Calculated properties

Calculations on a two-dimensional structure of BiInSeTe₂ (2L, parallel, top-layer Te over bottom-layer Se) with PET-OMAD-S+D3(BJ) (machine-learned potential) yield a bilayer binding energy of 0.710 J/m².

Calculations on LaI₂ (lanthanum iodide) (space group I4/mmm) with PBE yield a theoretical density of 5.24 g/cm3, an energy relative to the most stable decomposition products of -19 meV atom⁻¹, a cohesive energy of 3.72 eV/atom and a total density of states (TDOS) at EF of 0.41 per eV per atom.

Calculations on BaBr₂ (barium bromide) (space group P6̄) (temperature: 300) with r2SCAN+rVV10 yield a r2SCAN Boltzmann-transport lattice thermal conductivity κl along the best-conducting direction at 300 K of 0.52 W/(m·K), an isotope-pure κph at T = 300 K, averaged over directions (BTE, r2SCAN) of 0.48 W/(m·K), a 4-phonon to total scattering rate ratio for heat-carrying modes (phonon BTE, r2SCAN, 300 K) of 12 % and a phonon MFP at 50% of cumulative κL at 300 K from the Boltzmann transport equation with r2SCAN of 8.9 nm.

Calculations on sederholmite (NiSe) with PBEsol yield a volume per atom of 14.7 Å3/atom. Experiment gives NiSe (P63/mmc) a volume of 15.51 Å³/atom (diffraction).